Simulation summary

r2SCAN predicts that monoclinic PbGe₂O₅ in C2/c has a net magnetic moment of 0.00 μB/atom. r2SCAN predicts that tetragonal Ti₄RhAg in P4/mmm has a volume of 16.2 Å³/atom. r2SCAN+U predicts that rhombohedral Ac₄NiMn₃O₁₂ in R3̄c has a largest atomic moment of 3.23 μB, a magnetisation of 0.61 T, a size of the spin polarisation at Fermi level of 100 % and a lead of parallel spins over the best other order of 67 meV per magnetic atom. r2SCAN+U predicts that CrGeO4 in I41md has an energy above competing phases of 22 meV/atom. LDA gives tetragonal In₂BAsSb₂ in I4̄m2 a volume of 25.8 Å³/atom. PBEsol gives hcp Hf (under +4.5% shear between [0001] and [112̄0]) a phonon-limited resistivity at 300 K of 33.9 μΩ cm. Measurements on unstrained Hf (hcp, P63/mmc) find a resistivity of 35 μΩ cm (298 K). GW (G0W0 from r2SCAN) predicts that Ba2AlSbO6 in Fm-3m has a theoretical band gap of 3.94 eV. r2SCAN gives Cu₂O:Na,S ([Na] = 10^16 cm⁻³, [S] = 10^18.5 cm⁻³) grown at 600 °C with anion share 0.2 an acceptor level of 0.145 eV and a log10 of the compensating charge per cm³ of 13.69. PET-OMat-S (machine-learned potential) gives HT-LiCoO₂ (+1.2% biaxial strain parallel to (0001)) an energy relative to the unstrained cell of 2.704 meV/atom and a mean in-plane stress, positive in tension of 4.400 GPa. r2SCAN with the coupling to phonons predicts that cubic Ca₃InN in Pm3̄m has a Sommerfeld coefficient γ in r2SCAN of 8.69 mJ/(mol K²). r2SCAN+rVV10 gives a (0001)-oriented surface of Y₂C electride in R3̄m a work function of 4.00 eV. When Y2C (R-3m) is measured, the work function is 2.9 eV (polycrystal, photoelectron spectroscopy). r2SCAN gives monoclinic Fe₂SeS₃ in Pm a density of 5.58 g/cm³, an energy above competing phases of 25 meV/atom and a cohesive energy of 3.89 eV/atom.